At the LDA level, VIrCo (P63/mmc) (+1.5% (0001) biaxial strain) shows a volume of 12.1 Å³/atom.
According to r²SCAN, orthorhombic lithium superoxide has a volume of 8.9 Å³/atom. In the lab, it shows a volume of 9.61 Å³/atom (diffraction).
According to r2SCAN+rVV10, AgTcH2Cl8 (P-1) has a volume of 22.2 Å³/atom.
According to r²SCAN, Sc2Ta3Hg2C4 (P63/mmc) has a volume of 14.1 Å³/atom.
According to r2SCAN+rVV10, Rb2CuFeSe4 (Fddd) has a volume of 27.4 Å³/atom.
At the SevenNet-0 (machine-learned potential) level, FeCo2Ni9 (P4/mmm) shows a volume of 10.9 Å³/atom.
At the PET-MAD-S 1.6 (machine-learned potential) level, Ti3NiS6 (R-3) (-0.8% biaxial strain in the (0001) plane) shows a volume of 16.7 Å³/atom. As measured, unstrained Ti3NiS6 (R-3) has a volume of 16.95 Å³/atom (diffraction).
According to r2SCAN+rVV10, Y4BiSb2Se (P2/m) has a volume of 28.5 Å³/atom.
According to MACE-MPA-0 (machine-learned potential), Ba2SrReO6 (I4/m) has a volume of 16.3 Å³/atom.
At the r²SCAN level, SnGe3Pb10 (R3m) shows a volume of 37.0 Å³/atom.
At the r2SCAN+rVV10 level, RbBiHg2Br8 (P-1) shows a volume of 34.6 Å³/atom.
According to r2SCAN+rVV10, TlAg2ICl6 (P1) has a volume of 26.5 Å³/atom.
At the r2SCAN+rVV10 level, C14H13N3O2 (P-1) shows a volume of 9.4 Å³/atom.
According to PBEsol, FrKCuAuTe2 (P3m1) has a volume of 32.4 Å³/atom.
At the SevenNet-0 (machine-learned potential) level, TiNiSi4 (P4/mmm) (+1.6% (100) biaxial strain) shows a volume of 15.3 Å³/atom.
According to r²SCAN, Sc2Pt5Al (Pbam) has a volume of 15.8 Å³/atom.